{"compound": "calcium superoxide (Ca(O₂)₂)", "space_group": "I4/mmm", "method": "DFT-r2SCAN", "energy of formation [eV per atom]": -1.18}
{"compound": "Ca₃Ga₃SnGe₂H₃", "space_group": "R3", "method": "DFT-PBE", "energy of formation [eV per atom]": -0.41}
{"compound": "WOSBr₆", "space_group": "P1", "method": "r2SCAN+rVV10", "energy of formation [eV per atom]": -0.64}
{"compound": "InSi2NbO8", "space_group": "I-4m2", "method": "DFT-PBEsol", "energy of formation [eV per atom]": -2.52}
{"compound": "PbInNbS₂", "space_group": "Amm2", "method": "DFT-r2SCAN", "energy of formation [eV per atom]": -0.82}
{"compound": "BaNi₂(AsO₄)₂", "space_group": "R-3", "method": "r2SCAN+U", "energy of formation [eV per atom]": -1.84}
{"compound": "platinum digermanide (PtGe₂)", "space_group": "Pnnm", "method": "DFT-r2SCAN", "energy of formation [eV per atom]": -0.33}
{"compound": "scheelite erbium orthovanadate", "method": "DFT-PBE", "energy of formation [eV per atom]": -3.00}
{"compound": "Hg3I", "space_group": "P-62m", "method": "r2SCAN+rVV10", "energy of formation [eV per atom]": 0.00}
{"compound": "LiMnSb", "space_group": "F-43m", "method": "r2SCAN+rVV10", "energy of formation [eV per atom]": -0.43}
{"compound": "SrBe2Br6", "space_group": "C2/m", "method": "rev-vdW-DF2", "energy of formation [eV per atom]": -1.38}
{"compound": "Pd₄Ag₂P", "space_group": "P4/mmm", "method": "DFT-PBEsol", "energy of formation [eV per atom]": -0.33}
{"compound": "KInBr₂", "space_group": "Pmmn", "method": "vdW-DF-cx", "energy of formation [eV per atom]": -1.20}
{"compound": "lithium peroxide (Li₂O₂)", "space_group": "P-6m2", "method": "DFT-HSE06", "energy of formation [eV per atom]": -1.40, "measured": "Li2O2 (P63/mmc): formation enthalpy = -634.3 kJ/mol (298.15 K)"}
{"compound": "KAu₂Bi", "space_group": "P6₃/mmc", "system": "non-spin-polarized", "method": "DFT-r2SCAN", "energy of formation [eV per atom]": -0.19}
{"compound": "Ti₃O₅F", "space_group": "P4/mmm", "method": "DFT-PBEsol", "energy of formation [eV per atom]": -3.04}
{"compound": "Ba₂BiInO₆", "space_group": "R-3", "method": "DFT-HSE06", "energy of formation [eV per atom]": -1.92}
{"compound": "tellurium dioxide (TeO₂)", "space_group": "P2₁/c", "method": "DFT-r2SCAN", "energy of formation [eV per atom]": -1.02, "measured": "TeO2 (P41212): formation enthalpy = -322.7 kJ/mol"}
{"compound": "Rh2TlIn", "space_group": "Fm-3m", "method": "DFT-r2SCAN", "energy of formation [eV per atom]": -0.20}
{"compound": "NaSrPo3", "space_group": "Cmcm", "method": "r2SCAN+rVV10", "energy of formation [eV per atom]": -0.92}
{"compound": "LaRu", "space_group": "Pm-3m", "method": "DFT-PBE", "energy of formation [eV per atom]": -0.02}
{"compound": "Na₂B₂O₃(OH)₂", "space_group": "C2", "method": "DFT-r2SCAN", "energy of formation [eV per atom]": -2.03}
{"compound": "Sc₃Zr", "space_group": "P6₃/mmc", "method": "DFT-PBE", "energy of formation [eV per atom]": 0.01}
{"compound": "YScCl₃", "space_group": "C2/m", "method": "r2SCAN+rVV10", "energy of formation [eV per atom]": -2.17}